Calculated properties

Ag2Au3Zn3 in Immm | r²SCAN | ΔEf -0.15 eV per atom
Ga4SiO8 in C2/m, no. 12, F atom occupying an O lattice site (FO), 4i site at (0.15, 0, 0.21), under the growth conditions most favorable for the defect | r²SCAN with HSE06 band edges | defect formation energy ΔHD,q (q = +1, EF = EV) -2.69 eV | defect formation energy ΔHD,q (q = 0, EF = EV) 1.87 eV
MgICl in C2/m | r²SCAN+rVV10 | hole effective mass along the b axis 0.29 m0 | effective hole mass 15° away from the [101] direction 15 m0 | effective hole mass along a direction tilted 24° from the c axis 27 m0
Cu4Au5Pd in Cmmm, no. 65 | EAM (force field) | K0 141 GPa
β-Sr2SiO4 in P21/c, Cl on O's site, site 4e at 0.29 0.0 0.57 | DD-RSH-CAM | (+/-) charge transition level above the VBM 6.63 eV | (+/-) charge transition level below the CBM 1.65 eV
HfAgF5 in Immm, no. 71, holes | HSE06 with spin–orbit coupling | Seebeck coefficient α for a doping density of 1e+18/cm³ at 900 K 824 uV/K | Seebeck coefficient α for a doping density of 1e+19/cm³ at 900 K 626 uV/K | Seebeck coefficient α for a doping density of 1e+20/cm³ at 900 K 427 uV/K | Seebeck coefficient α for a doping density of 1e+21/cm³ at 900 K 226 uV/K
C7H5BrN2 in P21/c | r²SCAN+rVV10 | stiffness coefficient c11 29.7 GPa | stiffness coefficient c12 3.6 GPa | stiffness coefficient c13 6.6 GPa | stiffness coefficient c22 15.7 GPa | stiffness coefficient c23 11.7 GPa | stiffness coefficient c33 13.4 GPa
Sn9Ca2Sr in P4/mmm, no. 123 | r²SCAN | R(450 nm) 81 % | R(550 nm) 85 % | R(633 nm) 84 % | R(650 nm) 83 %
α-magnesium sulfate, electrons | HSE06 with spin–orbit coupling | Seebeck coefficient α for a doping density of 1e+18/cm³ at room temperature -401 uV/K | Seebeck coefficient α for a doping density of 1e+19/cm³ at room temperature -210 uV/K | Seebeck coefficient α for a doping density of 1e+20/cm³ at room temperature -67 uV/K
Fe2Sr3O4Cl2 in I4/mmm, no. 139 | r²SCAN | elastic stiffness coefficient c13 35.99 GPa | elastic stiffness coefficient c33 82.27 GPa | elastic stiffness coefficient c44 39.77 GPa | largest on-site spin moment 3.476 μB | Poisson's ratio (Voigt–Reuss–Hill average) 0.250 | polycrystalline longitudinal sound velocity 5.272 km s⁻¹ [observed: ordered moment 2.82 μB (for Fe)]
monolayer ZrSe3 on Ni(100) | r²SCAN+rVV10 with HSE06 band edges (remark: the sheet didn't stay whole; this method failed a lab check: a barrier's change between two contacts, against spectra) | Schottky barrier Φn 0.155 eV | Schottky barrier Φp 1.07 eV
AgNO3 in R3c, Ho on Ag's site, in equilibrium with the phases into which the crystal would decompose | r²SCAN with HSE06 band edges (remark: further charges may be stable) | defect formation energy ΔHD,q (q = +2, EF = EV) -0.73 eV | defect formation energy ΔHD,q (q = +1, EF = EV) 1.10 eV | defect formation energy ΔHD,q (q = 0, EF = EV) 4.61 eV